Compound & Symmetry & System & Theory & Remark & Result & experimental value \\
\hline
Zr (0001) (P6$_3$/mmc) deposited on LaFeO$_3$ (110) (Pnma) & - & - & r2SCAN+rVV10 & - & minimum distance across the interface d$_{min}$ 2.06 angstrom; interface dipole barrier 1.04 eV & - \\
AuYBaSe$_3$ & Cmcm & - & r2SCAN+rVV10 & - & principal component of the electric field gradient at the barium site 1.13 ×10²¹ V/m²; electric field gradient asymmetry η at the barium nucleus 0.85; magnitude of C$_Q$(Ba) 6.45 MHz; frequency of the uppermost Ba NQR line 3.60 MHz; principal component of the electric field gradient at the yttrium site 2.65 ×10²¹ V/m²; electric field gradient asymmetry η at the yttrium nucleus 0.47 & - \\
Ta$_4$FeS$_8$ & P6$_3$/mmc & - & r2SCAN & - & Fe 3d partial density of states at the Fermi level per eV per Fe atom 0.98; Ta 5d partial density of states at the Fermi level per eV per Ta atom 0.68; S 3p partial density of states at the Fermi level per eV per S atom 0.11 & - \\
TaYZnSrO$_6$ & F$\bar{4}$3m & - & HSE06 & doubtful: two programs disagree under PBEsol & CBM effective mass 0.74 m0 & - \\
Ag4TeSeS6 & P1 & - & HSE12 & - & calculated band gap 2.6 eV & - \\
Na4Ce2Br9 & P-3c1 & - & r2SCAN+U & - & site-projected magnetic moment of Ce 1.33 μB & - \\
fluorite-type BaCl$_2$ & - & - & PET-MAD-S 1.6 (machine-learned potential) & - & average volume per atom 33 Å³/atom & volume = 32.95 Å³/atom (diffraction) \\
RuScCa$_2$O$_6$(010) surface & P2$_1$/c & O-terminated, with O and Ca beneath & r2SCAN & - & offset of occupied surface levels above the VB edge 0.20 eV; mean of the two principal surface stresses (tension positive) 0.1 N/m & - \\
Co$_5$Fe & Cmmm & - & r2SCAN & - & volume magnetization μ$_{0M}$ 2.09 T; spin polarisation P(E$_F$) -56 % & - \\
NpAc$_2$N$_2$Te$_2$ & C2/m & - & r2SCAN+rVV10 & - & absolute local spin moment on Np including SOC 2.30 μB & - \\
VKBrCl$_5$ & Imm2 & - & r2SCAN & - & calculated band gap 0.6 eV & - \\
Pt$_3$Rh$_4$Ni & I4/mmm & - & r2SCAN+SOC & - & m$_{orb}$(Ni) for M ∥ a 0.046 μB; m$_{orb}$(Rh) for M ∥ a 0.040 μB & - \\
RbAsF$_4$ & P2$_1$ & - & HSE06 & - & calculated band gap 6.2 eV & - \\
U$_2$HgCs$_2$Te$_6$ & C2/m & - & r2SCAN+rVV10 & - & shortest Hg–Te bond length 2.76 angstrom; shortest U–Te bond length 3.01 angstrom; shortest Cs–Te bond length 3.77 angstrom & - \\
L12 Cu$_3$Pd & Pm$\bar{3}$m & substitutional vanadium impurity at the palladium site, 1 out of 8 & LDA (VWN) & - & average DOS within approximately ±0.4 eV of the Fermi level 0.481 states/eV per atom; spin polarization near the Fermi level 13.90 %; cell spin magnetic moment 2.407 μB; largest on-site spin moment 1.615 μB & - \\
Ba2ScGaS5 & Cmc21 & - & r2SCAN+rVV10 & - & heat of formation -2.0 eV per atom & - \\
La6Ge3S14 & P3 & electrons & HSE06+SOC & - & Seebeck coefficient S at T = 600 K and doping concentration 1e+18 cm⁻³ -595 μV/K; Seebeck coefficient S at T = 600 K and doping concentration 1e+19 cm⁻³ -397 μV/K; Seebeck coefficient S at T = 600 K and doping concentration 1e+20 cm⁻³ -204 μV/K; Seebeck coefficient S at T = 600 K and doping concentration 1e+21 cm⁻³ -47 μV/K & - \\
α-PbO2-type MgF$_2$ & - & interstitial lithium atom & r2SCAN with HSE06 band edges & - & charge-state transition level (+1/0) referenced to the VBM 9.41 eV; charge-state transition level (+1/0) under the CBM 0.25 eV & - \\
C$_{12}$H$_{18}$N$_2$O$_2$ & C2/c & - & r2SCAN+rVV10 & - & shortest H–O bond length 1.02 angstrom; shortest C–H bond length 1.08 angstrom; shortest C–O bond length 1.35 angstrom; shortest C–N bond length 1.47 angstrom & - \\
Al$_6$InCu$_6$ & Immm & - & r2SCAN & - & average Bader charge of Cu -1.04 e; average Bader charge of In 0.19 e; average Bader charge of Al 1.01 e & - \\
Zn$_5$MgS$_2$Te$_4$ & P3m1 & - & PBEsol & - & calculated minimum direct energy gap 0.452 eV & - \\
Ga$_9$Pt$_2$Yb$_3$ & Immm & - & r2SCAN & - & second-order elastic constant C$_{11}$ 170 GPa; second-order elastic constant C$_{12}$ 64.3 GPa; second-order elastic constant C$_{13}$ 58.1 GPa; second-order elastic constant C$_{22}$ 128 GPa; second-order elastic constant C$_{23}$ 55.9 GPa; second-order elastic constant C$_{33}$ 172 GPa & - \\
Ir$_5$Nb$_2$Ti & Pbam & - & r2SCAN & - & average interband ε₂ between 800 and 2500 nm 49 & - \\
GaCd$_2$CuTe$_4$ & I$\bar{4}$2m & - & r2SCAN+rVV10 & - & mean coefficient of linear thermal expansion at 100 K 4.7 ×10⁻⁶ K⁻¹; mean coefficient of linear thermal expansion at 200 K 7.1 ×10⁻⁶ K⁻¹; mean coefficient of linear thermal expansion at 300 K 7.6 ×10⁻⁶ K⁻¹; mean coefficient of linear thermal expansion at 400 K 7.8 ×10⁻⁶ K⁻¹; mean coefficient of linear thermal expansion at 500 K 7.9 ×10⁻⁶ K⁻¹; mean coefficient of linear thermal expansion at 700 K 8.0 ×10⁻⁶ K⁻¹ & - \\